| Compound | Symmetry | Theory | Remark | Enthalpy of formation [eV per atom] | lab value |
|---|---|---|---|---|---|
| Mg5HfIr6 | Cmmm, orthorhombic | r²SCAN | - | -0.5 | - |
| Au6Zn8Ge | R-3, rhombohedral | r²SCAN | - | -0.2 | - |
| Ni2Si | P-62m | r²SCAN | - | -0.5 | Ni2Si (Pnma): formation enthalpy -141 kJ/mol (thermochemical value of Oelsen and Samson-Himmelstjerna) |
| V8O | P4_2/mnm, tetragonal | r²SCAN | - | -0.6 | - |
| K2NaOBr | P4/mmm, tetragonal | r²SCAN | - | -1.5 | - |
| Sc2IrCoGa4 | Amm2, orthorhombic | PET-OMat-S (machine-learned potential) | - | -0.6 | - |
| CaNa2S2 | P-3m1, trigonal | rev-vdW-DF2 | - | -1.6 | - |
| Ba4Pt2AuZn | P-6m2, hexagonal | DFT-LDA | doubtful: it includes the strain energy of another functional's geometry | -0.5 | - |
| ZrRuRhPt | Pmmm, orthorhombic | r²SCAN | - | -0.7 | - |
| InAl2PAs2 | I-4m2, tetragonal | DFT-LDA | - | -0.4 | - |
| Cu3Zn | Pmmn, orthorhombic | r²SCAN | - | -0.1 | Cu3Zn (phase not stated): formation enthalpy -30.1 kJ/mol (298 K) |
| AgSn2Sb3 | Cc, monoclinic | r²SCAN+rVV10 | - | 0.1 | - |